In experiments on BaF2 (Fm-3m), the volume is 19.86 Å³/atom (diffraction). When cubic barium fluoride is calculated with LDA, the volume is 18.2 A^3/atom. When Ti2Mo3Si3 [#1] is calculated with r2SCAN+rVV10, the volume is 14.3 A^3/atom. When Zn2AsPSe6 [P31m] is calculated with r2SCAN, the m_e* is 0.41 m0. We ran HSE06 on LiBa2Cd2As3 [P63/mmc] and found that its computed energy gap is 1.04 eV. We ran r2SCAN on Ag3Mn2O8 [C2/m] and found that its E_f is -0.92 eV/atom. When Li14Ba2Pt3 [#166] is calculated with r2SCAN, the crystallographic density D_x is 4.21 g/cm³, the energy of cohesion is 2.55 eV/atom and the DOS at E_F is 0.40 per eV per atom. When LiNbO3-type magnesium titanate is calculated with r2SCAN, the highest acoustic velocity v_max over all propagation directions is 9.35 km s⁻¹. We ran r2SCAN on BaRhSi3 [I4mm] and found that its crystallographic density D_x is 5.56 g/cm³, its E_hull (compound itself excluded from the hull) is 74 meV per atom, its energy of cohesion is 4.84 eV/atom and its DOS at E_F is 0.34 per eV per atom. When γ′-TiCo3 is calculated with PBE, from the Fermi surface, the ⟨ħω_p⟩ is 4.67 eV. We ran r2SCAN+U on NaCo2MnO6 [Cm] and found that its largest local moment is 2.62 μ_B, its magnetization is 0.00 T and its energy by which FM order is favored over the best competing order is -6 meV per magnetic atom. We ran PBE on HfTiMo [#74] and found that its E_f is -0.08 eV/atom. When Ga4As3P [#215] (thickness: 1500, lifetime: 10) is calculated with DEVSIM, the power conversion efficiency of the tandem solar cell is 33.1 %, the top-cell J_sc is 17.7 mA/cm², the J_sc of the Si subcell is 24.8 mA/cm² and the open circuit voltage (Voc) of the top subcell is 1.35 V. As measured, Li2WO4 (R-3) has an optical gap of 3.5 eV (indirect allowed Tauc fit, UV-Vis Kubelka-Munk Tauc plot). When lithium tungstate-IV is calculated with HSE06, the computed E_g (direct) is 5.57 eV and the computed band gap including spin-orbit coupling is 5.28 eV. As measured, Ag3Sn (Pmmn) has a band gap of 0 eV (a metal, no gap). When Ag3Sn [#164] is calculated with PBE, the computed energy gap is 0.00 eV. We ran PBEsol on Li3Pt2H3 [#139] and found that its crystallographic density D_x is 8.98 g/cm³ and its DOS at E_F is 0.21 per eV per atom. Experimentally, ZnAl2S4 (β', P63mc) has a density of 2.63 g/cm³ (298 K). When zinc thioaluminate [#82] is calculated with r2SCAN, the crystallographic density D_x is 2.82 g/cm³, the E_hull (compound itself excluded from the hull) is -23 meV per atom and the energy of cohesion is 4.12 eV/atom.